{"formula": "Mn₆Si₂B", "sg": "No. 189", "xc": "DFT (r2SCAN)", "average phonon frequency of the Mn atoms [cm-1]": 224, "average phonon frequency of the Si atoms [cm-1]": 308, "average phonon frequency of the B atoms [cm-1]": 449}
{"formula": "Ag₂MgSiOSe₃", "sg": "No. 8", "xc": "hybrid DFT (HSE06)", "average distance from the O site to its first coordination shell [angstrom]": 1.628}
{"formula": "Cd2Mg5ZnTe8", "sg": "Amm2", "xc": "DFT-PBEsol", "mean atomic volume [Å³/atom]": 32.9}
{"formula": "Bi₄Ag₃MgSr₂", "sg": "No. 115", "xc": "r²SCAN+rVV10", "Sr 4d PDOS at E_F (states/eV/Sr atom)": 0.11, "Ag 4d PDOS at E_F (states/eV/Ag atom)": 0.025, "Bi 6s PDOS at E_F (states/eV/Bi atom)": 0.024, "Bi 6p PDOS at E_F (states/eV/Bi atom)": 0.19}
{"formula": "AlAgPtMo", "sg": "No. 216", "xc": "hybrid DFT (HSE06)", "remark": "without LO-TO splitting", "highest phonon wavenumber at q = 0 (without LO–TO splitting) [cm-1]": 244}
{"formula": "InMnNi₂", "sg": "No. 225", "xc": "DFT-PBEsol", "density of states within about 0.2 eV of the Fermi energy [states/eV per atom]": 0.667, "average Fermi velocity [10⁵ m/s]": 4.599, "spin polarisation of the electronic states near the Fermi level [%]": -32.78, "highest spin magnetic moment among all atomic sites [Bohr magnetons]": 3.419, "lab value": "ordered moment = 3.7 μB (for Mn, 15 K, XMCD)"}
{"formula": "Sr2La6Cu3IrO16", "sg": "C2/m", "xc": "DFT (r2SCAN)", "stiffness coefficient c44 [GPa]": 47.6, "stiffness coefficient c55 [GPa]": 49.8, "stiffness coefficient c66 [GPa]": 27.4, "stiffness coefficient c15 [GPa]": -6.9, "stiffness coefficient c25 [GPa]": -13.3, "stiffness coefficient c35 [GPa]": -1.5}
{"formula": "PbSe₂ (lead diselenide)", "sg": "No. 140", "case": "+1.5% biaxial (001) strain at constant perpendicular cell length", "xc": "PET-MAD-S 1.6 (machine-learned potential)", "lowest Γ-point phonon frequency excluding acoustic modes (imaginary reported as negative) [cm-1]": -37.02}
{"formula": "ThCu₂K₂Se₄", "sg": "No. 12", "xc": "r²SCAN+rVV10", "electric field gradient (EFG) V_zz at potassium nuclei [×10²¹ V/m²]": -0.66, "(V_xx − V_yy)/V_zz at the K site": 0.31, "unsigned quadrupole coupling constant (QCC) of K [MHz]": 0.962, "highest NQR transition frequency for K [MHz]": 0.488, "electric field gradient (EFG) V_zz at copper nuclei [×10²¹ V/m²]": 1.49, "(V_xx − V_yy)/V_zz at the Cu site": 0.45}
{"formula": "Sr3Rh2Zn4", "sg": "C2/m", "xc": "DFT (r2SCAN)", "absorptive part of the interband relative permittivity at 3 eV": 8.0, "absorptive part of the interband relative permittivity at 5 eV": 2.4}
{"formula": "C₇H₁₀N₂O₆", "sg": "No. 15", "xc": "r²SCAN+rVV10 shifted to the HSE06 gap", "refractive index at 589 nm at 29° to the c axis": 1.60, "real part of the refractive index for E ∥ b at 589 nm": 1.65, "RI at 589 nm (vibration direction 54° from a)": 1.74}
{"formula": "NbSeBr₃", "sg": "No. 13", "xc": "r²SCAN+rVV10 shifted to the HSE06 gap", "real part of the refractive index for E ∥ b at 589 nm": 2.47, "RI at 589 nm (vibration direction 40° from a)": 2.61, "refractive index at 589 nm at 31° to the c axis": 3.12}